ordered Ta0.5Nb0.5O2 in C2/m, No. 12
functional: r2SCAN meta-GGA
mean atomic volume: 14 A^3/atom

HfMnSi in P-62m, No. 189
functional: r2SCAN meta-GGA
mean atomic volume: 16 A^3/atom

CoGe2 in P-62m, No. 189
functional: r2SCAN+rVV10
mean atomic volume: 14 A^3/atom

TiV11Ga3Si in Cm
functional: DFT (PBEsol)
mean atomic volume: 13 A^3/atom

Cs2Pb2O3 in I213
functional: r2SCAN+rVV10
mean atomic volume: 26 A^3/atom

Sc3NiGa3Ge2 in P-62m, No. 189
functional: LAK
remark: doubtful: the cell isn't fully relaxed
mean atomic volume: 17 A^3/atom

CSe2 in C2221, No. 20
functional: SevenNet-l3i5+D3(BJ) (machine-learned potential)
remark: doubtful: it relaxed to a cell whose proportions differ from the given one's by over 8%
mean atomic volume: 19 A^3/atom

Mg5Ag6Ge in Immm
functional: r2SCAN meta-GGA
mean atomic volume: 18 A^3/atom

TaNb7 in I4/mmm
functional: r2SCAN meta-GGA
mean atomic volume: 18 A^3/atom

MnGe2Te4 in R-3m
functional: r2SCAN meta-GGA
mean atomic volume: 28 A^3/atom

L12 TaIr3 in Pm-3m
functional: DFT (PBEsol)
mean atomic volume: 15 A^3/atom
experiment: volume 14.67 Å³/atom (diffraction)

TaNb2WO6 in R3, No. 146
functional: DFT (PBEsol)
mean atomic volume: 11 A^3/atom

Sc2Ni6P5 in I4/mmm, No. 139
functional: r2SCAN meta-GGA
mean atomic volume: 13 A^3/atom

ordered LaTe0.5S0.5 in R-3m, No. 166
functional: HSE06 hybrid DFT
mean atomic volume: 29 A^3/atom

NaCl-type NdBi
functional: r2SCAN+rVV10
mean atomic volume: 34 A^3/atom
experiment: volume 33.14 Å³/atom (diffraction)

Ti2In in I4/mmm, No. 139
functional: PET-OMat-S (machine-learned potential)
mean atomic volume: 19 A^3/atom

LiPtBe4 in F-43m
functional: r2SCAN meta-GGA
mean atomic volume: 9 A^3/atom

Rb3NaBe2H8 in P-3m1, No. 164
functional: r2SCAN meta-GGA
mean atomic volume: 15 A^3/atom

ordered Hf3In0.5Al0.5 in P4/mmm, No. 123
functional: r2SCAN meta-GGA
mean atomic volume: 21 A^3/atom

Ca3SeTe2 in P-3m1, No. 164
functional: DFT-LDA
mean atomic volume: 28 A^3/atom

Sr3Se2S in Cc
functional: r2SCAN+rVV10
mean atomic volume: 39 A^3/atom

Cd2Te3I4 in P-3m1, No. 164
functional: r2SCAN+D4
mean atomic volume: 36 A^3/atom

Ca3MgAg3 in C2/m
functional: r2SCAN meta-GGA
mean atomic volume: 26 A^3/atom

RbAgCu2Br4 in I222, No. 23
functional: r2SCAN+rVV10
mean atomic volume: 29 A^3/atom

K4GeSe4 in P-421c, No. 114
functional: r2SCAN+rVV10
mean atomic volume: 33 A^3/atom

ordered Ba0.5Sr0.5Pt in Amm2, No. 38
functional: r2SCAN meta-GGA
mean atomic volume: 28 A^3/atom

TiTaCr in C2, No. 5
functional: r2SCAN meta-GGA
mean atomic volume: 15 A^3/atom

anti-Ruddlesden–Popper Ca4Bi2O
functional: DFT-LDA
mean atomic volume: 25 A^3/atom

cubic Ti2C
functional: r2SCAN meta-GGA
mean atomic volume: 13 A^3/atom

Ti3Rh2Pt2 in C2/m, No. 12
functional: r2SCAN meta-GGA
mean atomic volume: 15 A^3/atom

La3YLu2O9 in P3m1
functional: MACE-MPA-0 (machine-learned potential)
mean atomic volume: 15 A^3/atom

LuSeO3F in P-1, No. 2
functional: SevenNet-l3i5+D3(BJ) (machine-learned potential)
remark: doubtful
mean atomic volume: 16 A^3/atom